For arsenic, the ionization potential is 9.79 eV.

For selenium, the ionization potential is 9.75 eV.

Bromine has an ionization potential of 11.81 eV.

The ionization potential of krypton is 14.00 eV.

The measured ionization potential of rubidium is 4.18 eV.

What is the ionization potential of strontium? It is 5.69 eV.

The element yttrium has an ionization potential of 6.22 eV.

The ionization potential of the zirconium atom is 6.63 eV.

Niobium's ionization potential is 6.76 eV.

Molybdenum's ionization potential is 7.09 eV.